First-principles data

With DFT (PBE), we obtain for TiVSi [Pnma] a magnetic moment per atom of 0.00 μB per atom.
With DFT (r2SCAN), we obtain for K₂Sr₂Mo₃O₁₂ [P1] (non-spin-polarized) a ρ of 3.40 g/cm3 and a cohesive energy of 5.49 eV per atom.
Calculations on TaWMoP3 [P3m1] with DFT (PBEsol) yield a ρ of 10.50 g/cm3, an average distance from each atom to its closest neighbor of 2.456 Å, a length of lattice vector a of 3.229 Å, a lattice parameter c of 9.693 Å and an avg. NN distance at the W site (6 neighbors) of 2.451 Å.
With DFT (r2SCAN), we obtain for hexagonal elpasolite Cs₂NaAlF₆ a high-frequency relative permittivity of 2.17, a minimum optical phonon frequency at q = 0 of 58 cm⁻¹ and a maximum phonon frequency ω_max at Γ (with NAC) of 636 cm⁻¹.
Calculations on Sr₃Cu₂Be₂As₄ [P-3m1] with DFT (r2SCAN) yield a ΔHf of -0.82 eV per atom.
With r2SCAN+rVV10, we obtain for ZrCuSi [Pnma] a hyperbolic bandwidth of 0.00 eV, a chroma √(a*² + b*²) of 3, a lightness L* of 75, a CIELAB red–green component of 0.00, a b* of 3 and a minimum plasma energy over polarizations of 2.74 eV.
Calculations on MgMn2As2 [P-3m1] with DFT (r2SCAN) yield a ρ of 4.84 g/cm3 and a cohesive energy of 3.33 eV per atom.
Calculations on ZrRuSb [F-43m] with DFT (r2SCAN) yield a shear modulus of elasticity of 49 GPa and an E-modulus of 133 GPa.
Calculations on FeCrO₃ [Pnma] with DFT (r2SCAN) yield a ρ of 4.86 g/cm3, a formation energy ΔEcp relative to the most competing phases of 24 meV per atom and a cohesive energy of 5.37 eV per atom. When FeCrO3 (R-3c) is measured, the density is 5 g/cm³.
With r2SCAN with independent particles and HSE06's gap, where absorption reaches 1 per μm, we obtain for InSn₂F₅ [P-1] (remark: by direct transitions alone, 0.28 eV above the indirect gap) a photon energy at which the absorption coefficient reaches 1 μm⁻¹ of 3.60 eV.
With DFT (PBEsol), we obtain for TiW2CN2 [P-6m2] a ΔHf of -0.90 eV per atom.
Calculations on MgAlP₈ [P-1] with DFT (r2SCAN) yield a ΔHf of -0.28 eV per atom.
With r2SCAN+rVV10, we obtain for the (3 3 1) surface of AcH₃ [Fm-3m] (remark: perhaps lowered by a distortion) a specific surface energy of 0.92 J/m2.
With DFT (PBEsol), we obtain for the (0 0 1) surface of galena (PbS) [Fm-3m] (8.9 Å thick) an average distance from each atom to its closest neighbor of 2.854 Å, a distance between the top and bottom atomic planes of the slab of 5.735 Å and a minimum distance between any two atoms of 2.840 Å.
Calculations on Sr₃HfTi₂O₉ [P-3m1] (-1.5% (0001) biaxial strain) with DFT (PBEsol) yield a relative permittivity εr (electronic contribution, averaged over directions) of 5.559, a static refractive index n(0) averaged over directions of 2.358 and a linear birefringence (e-ray index minus o-ray index) of 0.012.
With HSE (33% exact exchange) defect energies in mass action, we obtain for 10^17 cm⁻³ Na-doped CuI from growth at 250 °C and anion share 0.74 a log10 of the p-type carrier density in 1/cm³ of 19.92, a log10 of the solubility limit in cm⁻³ of 13.18 and a dopant supersaturation of 0.396 eV.
Calculations on Tl₉Te₇ [C2/m] with r2SCAN+rVV10 yield a ΔHf of -0.28 eV per atom.
With DFT (PBEsol), we obtain for BaGe [Cmcm] a ρ of 5.499 g/cm3, an average distance from each atom to its closest neighbor of 3.007 Å, a length of lattice vector a of 4.995 Å, a b-axis length of 11.96 Å, a lattice parameter c of 4.243 Å and an avg. NN distance at the Ge site (2 neighbors) of 2.618 Å. As measured, it has a = 5.062, b = 11.954, c = 4.301 Å (X-ray diffraction, on the paper's own axes).
Calculations on Hf₄AsSe₃ [P-6m2] with r2SCAN with the coupling to phonons yield a linear specific heat coefficient at the r2SCAN level of 10.97 mJ/(mol K²).
With DFT (r2SCAN), we obtain for anti-CdI2-type Ta₂C (+3% axial strain in the [0001] direction) a basal-plane resistivity due to electron-phonon scattering at 300 K of 17.04 uOhm cm, a ρc (phonon-limited, 300 K) of 14.93 uOhm cm, a total EPC strength λ of 0.210 and a conduction-electron mean free path at 300 K of 15.84 nm. In experiments on unstrained Ta2C (P-3m1), the resistivity is 49 μΩ cm (293 K).
Calculations on NaV₂F₆ [P2/c] with r2SCAN+U (remark: the magnetic order is undecided) yield a magnetic moment per atom of 0.56 μB per atom.
Calculations on NbMoN₂ [P6₃/mmc] with DFT (PBE) yield a ρ of 8.57 g/cm3, a formation energy ΔEcp relative to the most competing phases of 26 meV per atom, a cohesive energy of 6.71 eV per atom and a DOS(EF) of 0.31 per eV per atom.
Calculations on BiInTeSe₂ [P6₃mc] (non-spin-polarized) with HSE06+D3 yield an average volume per atom of 27.2 Å³/atom.
Calculations on ZrSeS [P-3m1] with derived from a calculation of masses (PBEsol's bands fitted to HSE06's, without spin-orbit coupling) yield a HSE06 limited electron DOS mass of 1.88 m0.